Calculations on C12H22BN [P21] with r²SCAN+rVV10 yield a bulk modulus of 12 GPa.
With r2SCAN meta-GGA, we obtain for BePb3S4 [C2/m] a bulk modulus of 29 GPa.
With r²SCAN+rVV10, we obtain for cinnabar-type HgTe a bulk modulus of 27 GPa. When HgTe (zincblende, F-43m) is measured, the bulk modulus is 43 GPa.
With r²SCAN+rVV10, we obtain for tellurite (O2Te) a bulk modulus of 38 GPa. Measurements on it find a bulk modulus of 51.3 GPa (orthorhombic).
Calculations on Bi2Hf3Ni4Sb2 [I-42m] with r2SCAN meta-GGA yield a bulk modulus of 114 GPa.
Calculations on Ba2InO6Te [Fm-3m] with r2SCAN meta-GGA yield a bulk modulus of 137 GPa.
Calculations on aragonite-type CO3Pb with r2SCAN meta-GGA yield a bulk modulus of 66 GPa. In the lab, it shows a bulk modulus of 63 GPa (powder, high-pressure X-ray diffraction).
With r²SCAN+U, we obtain for Bi3FeMo2O12 [C2/c] a bulk modulus of 82 GPa.
Calculations on AgCd2InO4 [I-42m] with DFT-LDA yield a bulk modulus of 122 GPa.
Calculations on low-temperature argyrodite Cu8GeS6 with r2SCAN meta-GGA yield a bulk modulus of 70 GPa.
Calculations on Mg3RhIn3 [P63/mmc] with r2SCAN meta-GGA yield a bulk modulus of 54 GPa.
With r²SCAN+rVV10, we obtain for In2Te4Zn [P2/m] a bulk modulus of 31 GPa.
Calculations on Ca2CuO2Cl2 [I4/mmm] with r2SCAN meta-GGA yield a bulk modulus of 57 GPa.
With r2SCAN meta-GGA, we obtain for Nb3O6Y [Immm] a bulk modulus of 193 GPa.
Calculations on I-Cu2Se4W with r²SCAN+rVV10 yield a bulk modulus of 29 GPa.
Calculations on BSe4Y5 [I4/m] with r2SCAN meta-GGA yield a bulk modulus of 79 GPa.